Computed values

Within r2SCAN+rVV10, Bi2Sn5S8 [P-3m1] is found to have a Bi–S nearest-neighbor distance of 2.73 angstrom and a Sn–S nearest-neighbor distance of 2.87 angstrom. Within r²SCAN, NaB3O7H4 [#15] is found to have an elastic stiffness C46 of 1.8 GPa. InSe [#58] was studied in r2SCAN+rVV10, where its conduction-band effective mass along b equals 0.11 m_e, its effective electron mass in the c direction equals 0.39 m_e and its conduction-band effective mass along a equals 0.44 m_e. As measured, InSe (gamma polytype, rhombohedral, R3m) has an electron mass of 0.138 m_e (in the basal plane, cyclotron mass measurement). As measured, InSe (γ, R3m) has an electron mass of 0.081 m_e (along c, cyclotron resonance). C6H13CdNO9 [P21] was studied in r2SCAN+rVV10, where its V_zz(N) equals -0.85 ×10²¹ V/m², its (V_xx − V_yy)/V_zz at the N site equals 0.95, its magnitude of e²qQ/h at the N site equals 0.418 MHz, its position of the highest-frequency peak in the nitrogen NQR spectrum equals 0.413 MHz, its V_zz(Cd) equals 3.78 ×10²¹ V/m² and its (V_xx − V_yy)/V_zz at the Cd site equals 0.97.